Simulation summary

AgCuY$_{2}$ in P4/mmm was studied in r2SCAN meta-GGA, where its states at the Fermi level per eV per atom of its element (Y 4d) equals 0.75, its states at the Fermi level per eV per atom of its element (Cu 3d) equals 0.094 and its states at the Fermi level per eV per atom of its element (Ag 4d) equals 0.053. Mg4IrAu2 in R-3m was studied in r2SCAN meta-GGA, where its resistivity times mean free path along worst axis equals 16.4 ×10⁻¹⁶ Ω m². Within r2SCAN with HSE06 band edges, a fluorine substitutional on oxygen (FO) in β-gallium oxide (Wyckoff site 4i, x = 0.16, y = 0, z = 0.61) is found to have a transition level below conduction band (+1/0) of 0.03 eV. Within r2SCAN + SOC, OSb$_{2}$Te$_{2}$ in C2/m (remark: The undoped crystal's own electrons and holes change the coefficient by 10 μV/K or more up to 10¹⁹ per cm³ at 300 K, up to 10²⁰ at 600 K and up to 10²⁰ at 900 K, and the second set's often at heavier doping and lower temperature too. Those values, of which some even have their sign reversed, hang on the gap, and on giving electrons and holes the same relaxation time. r2SCAN usually makes a gap too narrow. HSE06 gives these bands a gap of 0.35 eV) is found to have a undoped Seebeck coefficient (300 K) of -140 μV/K, a undoped Seebeck coefficient (600 K) of -100 μV/K and a undoped Seebeck coefficient (900 K) of -91 μV/K. Within r2SCAN+U, Fe$_{2}$NbO$_{24}$P$_{6}$V$_{3}$ in P1 is found to have a magnetisation of 0.052 T. Within r2SCAN meta-GGA, CaMg$_{2}$Ru in Cmcm is found to have a colour CIELAB (L*) of 81, a colour CIELAB (a*) of -1, a colour CIELAB (b*) of -1 and a colour CIELAB (C*) of 1. Within r2SCAN meta-GGA, AgGaV in P2$_{1}$/m is found to have an electrons per atom (filled shells, V 3d) of 3.9, a band centre from the Fermi level (filled shells, V 3d) of -1.41 eV, an electrons per atom (filled shells, Ag 4d) of 9.8, a band centre from the Fermi level (filled shells, Ag 4d) of -5.24 eV, an electrons per atom (filled shells, Ga 4s) of 1.2 and a band centre from the Fermi level (filled shells, Ga 4s) of -6.87 eV. Within HSE12, NaLiBe2P2 in P-3m1 is found to have a calculated smallest direct gap of 2.969 eV. Electrons in SrCuSb in P63/mmc was studied in r2SCAN + SOC (remark: The undoped crystal's own electrons and holes change the coefficient by 10 μV/K or more up to 10²⁰ per cm³ at 300 K, up to 10²⁰ at 600 K and up to 10²¹ at 900 K, and the second set's often at heavier doping and lower temperature too. Those values, of which some even have their sign reversed, hang on the overlap, and on giving electrons and holes the same relaxation time. r2SCAN can close a real gap. HSE06 gives these bands a gap of 0.23 eV), where its Seebeck coefficient at 900 K (doping 1e+18 per cm³) equals 15 μV/K, its Seebeck coefficient at 900 K (doping 1e+20 per cm³) equals -70 μV/K and its Seebeck coefficient at 900 K (doping 1e+21 per cm³) equals -176 μV/K. silver(II) fluorosulfate in P-1 was studied in r2SCAN+rVV10 shifted to the HSE06 gap, where its calculated onset above band gap equals 0.04 eV, its onset of direct absorption at 10 per μm equals 2.26 eV, its direct absorption at 589 nm equals 0.00 per μm and its efficiency of an ideal solar cell 0.5 μm thick by direct absorption equals 17.2 %. C$_{22}$H$_{22}$N$_{4}$ in P-1 was studied in r2SCAN+rVV10, where its electron mass (at 5° from [1−10]) equals 2.9 m_e, its electron mass (at 6° from [110]) equals 7.2 m_e and its electron mass (at 5° from the normal to the ab plane) equals 42 m_e. Within r2SCAN meta-GGA, B2 CuTi is found to have a volume of 14.4 Å³/atom. In the lab, CuTi (P4/mmm) shows a volume of 14.08 Å³/atom (diffraction). LaNiRhAl2 in P4/nmm was studied in r2SCAN meta-GGA, where its width of hyperbolic range equals 0.00 eV and its mean interband ε2 from 800 to 2500 nm equals 43. S in P42/mnm was studied in HSE06+D3(BJ), where its volume equals 21.0 Å³/atom. In the lab, S (Fddd) shows a volume of 25.76 Å³/atom (298 K, diffraction). Within r2SCAN+rVV10, Ga4GeSb2Se in I-42m (at 300 K) is found to have a cubic forces at classical thermal displacements percent of harmonic of 18, a four phonon percent of heat carrying phonons scattering of 11 and a tunnelling percent of conductivity of 1. Within HSE06 hybrid DFT, Se on B's site in Cs3B6H12Se4Br in P63mc is found to have a transition level above valence band (+1/0) of 2.22 eV, a transition level below conduction band (+1/0) of 3.40 eV, a transition level above valence band (0/-1) of 2.38 eV and a transition level below conduction band (0/-1) of 3.24 eV. Within r2SCAN meta-GGA, GaMg$_{2}$Rh$_{4}$Zr in P4/mmm is found to have a bulk modulus of 167 GPa. B$_{4}$Bi$_{2}$NaTa$_{11}$ in Pmmm was studied in r2SCAN meta-GGA, where its energy of formation equals -0.39 eV/atom. A calcium-site vacancy (VCa) in garnet-type Ca$_{3}$In$_{2}$O$_{12}$Si$_{3}$ was studied in r2SCAN with HSE06 band edges (remark: further charges may be stable), where its transition level above valence band (-1/-2) equals 2.20 eV and its transition level below conduction band (-1/-2) equals 3.47 eV. RaZn2P2 in I4/mmm was studied in r2SCAN meta-GGA, where its electron density of states mass equals 0.35 m_e, its effective density of conduction states at 300 K equals 5.3e+18 per cm³, its distance to the next conduction band equals 0.89 eV, its hole mass equals 0.47 m_e, its hole density of states mass equals 0.55 m_e and its effective density of valence states at 300 K equals 1e+19 per cm³. CeIrSi$_{2}$Tc in I-4m2 was studied in r2SCAN meta-GGA, where its interband ε2 (0.5 eV) equals 58, its interband ε2 (0.75 eV) equals 41, its interband ε2 (1 eV) equals 42, its interband ε2 (1.25 eV) equals 23, its interband ε2 (1.5 eV) equals 20 and its interband ε2 (2 eV) equals 16. chalcostibite-type copper antimony diselenide (at 300 kelvin) was studied in r2SCAN+rVV10, where its lattice thermal conductivity equals 1.7 W/(m K), its isotopically pure lattice thermal conductivity equals 1.7 W/(m K), its lattice thermal conductivity in 100 nm grains equals 1.1 W/(m K), its lattice thermal diffusivity equals 1.0 mm²/s, its isochoric heat capacity equals 1.70 MJ/(m³ K) and its heat capacity weighted anharmonic linewidth percent of frequency equals 4.6. In experiments on it, the thermal conductivity is 1.49 W/(m K) (300 K). Within HSE06 + SOC, n-type carriers in RBBF in R32 is found to have a highest power factor over relaxation time (300 K) of 3.1 ×10¹⁰ W/(m K² s), a highest power factor over relaxation time (600 K) of 8.7 ×10¹⁰ W/(m K² s) and a highest power factor over relaxation time (900 K) of 16 ×10¹⁰ W/(m K² s). Within r2SCAN shifted to the HSE06 gap, BaMg(CO3)2 in R-3 is found to have an onset of direct absorption at 1 per μm of 7.34 eV, a calculated onset above band gap of 1.09 eV, an onset of direct absorption at 10 per μm of 8.12 eV, a direct absorption at 589 nm of 0.00 per μm and an efficiency of an ideal solar cell 0.5 μm thick by direct absorption of 0.0 %.